Computed values

When Al5N2P2Sb (R3m, #160) (+0.75% uniaxial strain along [11-20]) is calculated with r²SCAN (remark: without LO-TO splitting), the top zone-centre optical mode is 724 cm-1.

When Pnma YF3(101) on P21/c La2SiO5(100) is calculated with r2SCAN+rVV10, the interfacial work of separation is 1.14 J m⁻², the shortest interatomic distance across the interface is 2.23 Å and the interface dipole is 1.65 eV.

When Y3NiSe2 (Immm, #71) is calculated with r²SCAN, the electronic density of states at the Fermi level N(EF) is 0.47 per eV per atom.

When ZrNbRh6 (P63/mmc) is calculated with r²SCAN, the plasma frequency is 4.75 eV, the Fermi velocity vF (rms) is 4.20 ×10⁵ m/s, the ρ·λ is 10.1 ×10⁻¹⁶ Ω m², the minimum plasma frequency is 4.65 eV, the largest principal value of ωp is 4.80 eV and the ρ0λ along the best axis is 9.50 ×10⁻¹⁶ Ω m².

We ran r²SCAN on Sr3MoO6 (R-3, #148) and found that its formation enthalpy is -2.85 eV/atom.

When an yttrium antisite on the lanthanum site in La3YO6 (Ia-3, #206) is calculated with r2SCAN with HSE06 band edges, the zero-phonon energy for electron capture at a centre of charge +1 is 3.99 eV, the dFC (electron capture, initial charge state +1) is 0.98 eV, the mean phonon energy ħω for electron capture at q = +1 is 45 meV, the lower limit of the Huang-Rhys parameter for electron capture at q = +1 is 22.0, the classical barrier for nonradiative electron capture in the +1 charge state is 2.32 eV and the emission peak energy for radiative electron capture in charge state +1 is 3.02 eV.

We ran rSCAN on Ca2AuO2Cl (R-3m, #166) (+2% biaxial strain in the (0001) plane) (remark: doubtful) and found that its directional harmonic mean hole mass ⟨1/mh*⟩⁻¹ is 7.072 mₑ.

When NaGdP4O12 (P21/c, #14) is calculated with r2SCAN shifted to the HSE06 gap, the static refractive index n(0) is 1.57, the electronic dielectric constant is 2.46, the RI at 589 nm is 1.58, the optical anisotropy Δn in the long-wavelength limit is 0.029, the birefringence Δn at 589 nm is 0.030 and the reciprocal dispersive power is 95.

We ran r2SCAN, at 300 K with vibrations on orthorhombic CoTe2 (Pnnm) and found that its vibrationally corrected r²SCAN volume at 300 K is 22.65 Å³ per atom. As measured, it has a volume of 21.60 Å³/atom (diffraction).

When I41/amd Sn(100) on P63/mmc Ti2GaN(10-10), fit 2 is calculated with r2SCAN+rVV10, the interfacial work of separation is 1.43 J m⁻², the shortest interatomic distance across the interface is 2.60 Å and the CPD is 0.138 eV.

When CrZnSF5 (P1) is calculated with HSE06, the unit cell dimension a is 6.321 Å, the lattice constant b is 6.945 Å and the unit cell dimension c is 7.192 Å.

We ran SG4 on HfZr2Se6 (P-31c) (remark: doubtful: it includes the strain energy of another functional's geometry) and found that its formation enthalpy is -1.33 eV/atom.

We ran PBEsol on AuZn5 (P-62m, #189) (at 5 GPa) and found that its calculated band-gap energy is 0.00 eV.

We ran r2SCAN shifted to the HSE06 gap on LiNbFeGe (F-43m, #216) and found that its α_dir(589 nm) is 1.5 per μm and its limiting efficiency of a 0.5-micrometre-thick solar cell based on the direct absorption spectrum is 11.0 %.

We ran HSE06 + SOC on hole transport in Al2GeO (I-42d, #122) and found that its absolute Seebeck coefficient S(T = 900 K) at doping level N = 1e+18 cm⁻³ is 11 μV K⁻¹, its absolute Seebeck coefficient S(T = 900 K) at doping level N = 1e+19 cm⁻³ is 14 μV K⁻¹, its absolute Seebeck coefficient S(T = 900 K) at doping level N = 1e+20 cm⁻³ is 39 μV K⁻¹ and its absolute Seebeck coefficient S(T = 900 K) at doping level N = 1e+21 cm⁻³ is 73 μV K⁻¹.

We ran r²SCAN on olivine-type Mg2SiS4 (at 300 K) and found that its median heat-carrier speed in the most thermally conductive direction is 2.6 km s⁻¹ and its median heat-carrier lifetime in the most thermally conductive direction is 7.1 ps.

We ran r²SCAN on Ca3Ga2Sn4 (C2/m, #12) and found that its electronic density of states at the Fermi level N(EF) is 0.36 per eV per atom.

We ran r²SCAN on SrIn3Sn (Cmcm, #63) and found that its electronic density of states at the Fermi level N(EF) is 0.29 per eV per atom.

When Mn on Mo's site in scheelite-type CaMoO4 (I41/a) is calculated with r2SCAN with HSE06 band edges (remark: further charges may be stable), the N_unpaired (q = +1) is 0.00, the N_unpaired (q = 0) is 1 and the N_unpaired (q = -1) is 2.

When Mg2MnF6 (P-31m, #162) (at 600 K) is calculated with r2SCAN+U, the frequency below which phonons contribute 50% of κL in 100 nm grains is 100 cm-1 and the frequency below which phonons contribute 90% of κL in 100 nm grains is 276 cm-1.

We ran r²SCAN on MgAgIn (P-62m, #189) and found that its electric field gradient Vzz at Mg is -0.42 ×10²¹ V/m², its η of the EFG at Mg is 0.83, its absolute value of eQV_zz/h at the magnesium nucleus is 2.03 MHz, its highest nuclear quadrupole resonance frequency of magnesium is 0.552 MHz, its electric field gradient Vzz at In is 6.05 ×10²¹ V/m² and its η of the EFG at In is 0.43.

We ran HSE06 on Cs6SI4 (R-3c) and found that its calculated lowest direct bandgap is 2.98 eV.

When L12 MnPd3 (Pm-3m) is calculated with r²SCAN, the bulk modulus is 162 GPa.

We ran HSE06 on ordered KTe0.5Se1.5 (P21/c, #14) and found that its calculated band-gap energy is 2.62 eV.

We ran HSE06 + SOC on CB electrons in AgCuGa2O4 (P-6m2, #187) and found that its (S²σ/τ)_max at T = 300 K is 2.9 ×10¹⁰ W/(m K² s), its (S²σ/τ)_max at T = 600 K is 7.6 ×10¹⁰ W/(m K² s) and its (S²σ/τ)_max at T = 900 K is 12 ×10¹⁰ W/(m K² s).

We ran r2SCAN+rVV10 on SrSb2O4 (C2/m) and found that its effective mass of electrons is 1.50 mₑ.

When Sr2MoO4 (Immm, #71) is calculated with HSE06, the maximum magnitude of the atomic-sphere moment μ(Mo) is 0.93 μ_B.

When RuAu3 (P-6m2) is calculated with SevenNet-0 (machine-learned potential), the bulk modulus is 112 GPa.

When NdTe2Se (Cmcm) is calculated with r2SCAN+rVV10 (remark: metallic, and in good metals electrons carry most of the heat), the bulk-to-shear modulus ratio is 1.79, the P-wave velocity VP is 3.53 km s⁻¹, the transverse speed of sound is 2.00 km s⁻¹, the average elastic wave velocity vm is 2.22 km s⁻¹, the Debye temperature θD is 215 K and the minimum phonon thermal conductivity is 0.44 W/mK.

We ran r²SCAN on CuGaSiSe4 (I-4, #82) and found that its one-dimensional root-mean-square displacement of silicon at 0 K is 4.9 pm, its one-dimensional root-mean-square displacement of silicon at 300 K is 9.4 pm, its one-dimensional root-mean-square displacement of copper at 0 K is 5.3 pm, its one-dimensional root-mean-square displacement of copper at 300 K is 12.8 pm, its one-dimensional root-mean-square displacement of gallium at 0 K is 4.4 pm and its one-dimensional root-mean-square displacement of gallium at 300 K is 9.9 pm.

When the 119Sn Mössbauer spectrum of La2Rh3SnGe4 (P-4m2, #115) is calculated with r²SCAN, the Sn isomer shift relative to CaSnO3 or SnO2 is 1.72 mm/s, the quadrupolar splitting for Sn is 0.91 mm/s, the electric field gradient Vzz at Sn is -11.0 ×10²¹ V/m² and the η of the EFG at Sn is 0.00.

We ran r2SCAN+U+rVV10 on CrRhBr6 (C2) and found that its formation enthalpy is -0.78 eV/atom.